Calculated properties

Hf2TaN (Cmmm); r2SCAN+SOC; density of states N(E) averaged over approximately E_F ± 0.2 eV: 0.389 states/eV per atom
MgGa2SiN4 (I-42m), at 6 GPa; r2SCAN+D3(BJ); frequency of the lowest Γ-point optical mode (negative values denote imaginary frequencies): 217.6 1/cm; mean electronic dielectric constant ε_∞: 4.689; direction-averaged n(0): 2.166; double refraction (n_e − n_o): 0.017
Zn3CdHgSeTe4 (Pm), +3% strain applied along the [010] axis; r2SCAN; total energy per atom referenced to zero strain: 4.120 meV atom⁻¹; uniaxial stress (tension positive): 1.464 GPa
Ho6RhBi2 (P-62m); r2SCAN+rVV10; modulus of rigidity (G): 33.3 GPa; Young's modulus: 85.8 GPa; Poisson ratio (ν): 0.29; calculated density: 10.3 g/cm³; bulk modulus: 67.8 GPa; A_U: 0.43
InAlSb2 (I-42d), at 300 K; r2SCAN+rVV10; κ_L along a: 15 W/mK; b-axis lattice thermal conductivity: 15 W/mK; κ_lat (c axis): 14 W/mK
C4H8AgNO2S (P2_12_12_1); r2SCAN+rVV10; cell volume per atom: 9.4 Å^3/atom [experiment: volume = 9.73 Å³/atom (90 K, diffraction)]
Mg4CdTe5 (P3m1); r2SCAN with spin–orbit coupling; Seebeck coefficient at zero doping and 900 K with 1/τ(E) ∝ DOS(E): -988 μV K⁻¹
La4GaAl3 (Pmm2); r2SCAN (remark: metallic, and in good metals electrons carry most of the heat); Pugh's ratio B/G: 2.79; compressional wave velocity: 3.62 km/s; shear-wave speed c_s: 1.78 km/s; average sound speed v_avg: 2.00 km/s; Θ_D: 193 K; lower limit of lattice thermal conductivity: 0.42 W/mK
Sr3ScSn6 (R-3c); r2SCAN; enthalpy of formation: -0.59 eV per atom
NiAsO4·H2O (C2/c); r2SCAN+U; electric field gradient (EFG) V_zz at nickel nuclei: -1.67 ×10²¹ V/m²; electric field gradient asymmetry η at the nickel nucleus: 0.59; magnitude of e²qQ/h at the Ni site: 6.54 MHz; highest Ni NQR frequency: 3.45 MHz; electric field gradient (EFG) V_zz at hydrogen nuclei: 2.90 ×10²¹ V/m²; electric field gradient asymmetry η at the hydrogen nucleus: 0.08
cristobalite-type AlPO4 (I-4); LDA; E − E(Cmcm): 14.67 meV atom⁻¹
ZrAlSe (P4/nmm); r2SCAN; enthalpy of formation: -0.98 eV per atom